First-principles data

[r2SCAN + spin-orbit coupling] Cu2ZnSiTeS3 [Cm] (remark: The undoped crystal's own electrons and holes change the coefficient by 10 μV/K or more up to 10¹⁸ per cm³ at 900 K, and the second set's often at heavier doping and lower temperature too. Those values hang on the gap, and on giving electrons and holes the same relaxation time. r2SCAN usually makes a gap too narrow. HSE06 gives these bands a gap of 1.84 eV): ratio of electrical conductivity to relaxation time along the highest-conductivity axis at 600 K without doping = 0.00015 ×10¹⁸ per Ω m s, ratio of electrical conductivity to relaxation time along the highest-conductivity axis at 900 K without doping = 0.013 ×10¹⁸ per Ω m s, undoped conductivity-to-relaxation-time ratio in the second most conductive principal direction at 600 K = 7.2e-05 ×10¹⁸ per Ω m s, undoped conductivity-to-relaxation-time ratio in the second most conductive principal direction at 900 K = 0.0055 ×10¹⁸ per Ω m s, smallest principal value of intrinsic σ/τ at 600 K = 5.2e-05 ×10¹⁸ per Ω m s, smallest principal value of intrinsic σ/τ at 900 K = 0.0039 ×10¹⁸ per Ω m s
[DFT-r2SCAN] TiPdNi2Ge2 [P4mm], Ga substituting for Ge (next to 4 Ni, 4 Pd and 1 Ti), 1 in 8: density of states N(E) averaged over approximately EF ± 0.4 eV = 0.685 states/eV per atom, spin polarisation in the vicinity of the Fermi level = -9.45 %, cell spin magnetic moment = 5.882 μ_B, maximum spin magnetic moment on a single atom = 0.731 μ_B
[r2SCAN+rVV10] KAgPaTe3 [Cmcm]: a-axis electron effective mass = 2.5 m0, me* along b = 12 m0, electron effective mass along [001] = 24 m0
[DFT-r2SCAN] Sn4SiGe3 [Cm], +1% uniaxial strain along [001]: ΔE vs. the undeformed cell = 0.880 meV atom⁻¹, σ_uniaxial (tensile > 0) = 0.981 GPa
[DFT-r2SCAN] Ba2Zn7In [P-4m2]: R(450 nm) = 53 %, R(550 nm) = 66 %, R(633 nm) = 66 %, R(650 nm) = 66 %
[PBEsol+DMFT at 600 K, paramagnetic] CrTa17N9 [Cm], double counting: following, bands: pbesol, kelvin: 600: DMFT bandgap Eg in the PM phase = 0.0 eV, mass renormalisation factor within DMFT = 1.45, DMFT Sommerfeld coefficient Cel/T per formula unit = 45.0 mJ/(mol K²), DMFT local moment m_loc on long timescales = 1.51 μ_B, instantaneous local moment (DFT+DMFT) = 2.49 μ_B
[r2SCAN+U, of the electrons alone, at long wavelengths] V2W2O11 [P-1]: optical birefringence = 0.447, refr. index = 2.332
[r2SCAN+rVV10] MgZn4Te5 [P3m1]: dNN(Zn–Te) = 2.63 Å, dNN(Mg–Te) = 2.72 Å
[r2SCAN+rVV10] PtC8H12S4 [P-1]: mean atomic volume = 11.2 A^3/atom; vs expt.: volume = 11.54 Å³/atom (100 K, diffraction)
[DFT-r2SCAN] AgGa [P-6m2]: unscreened Drude plasma frequency ħω_p = 7.92 eV, minimum unscreened plasma energy over polarizations = 7.82 eV, energy of the lowest-lying plasmon = 12.20 eV, plasmonic quality factor −ε1/ε2 at 633 nm = 1.4, solar absorptance of an opaque sample = 20 %, visible light transmittance of a 10 nm film = 18 %
[DFT-r2SCAN] ZrRhPtZn [I-4m2]: wavelength of the reflectance dip = 410 nm, R at the reflectance dip = 45 %
[DFT-r2SCAN] CsRbK2OI2 [I4mm], neutral Cs on the Rb site, 35-atom cell, chemical potentials of the pure elements: energy of formation = -0.11 eV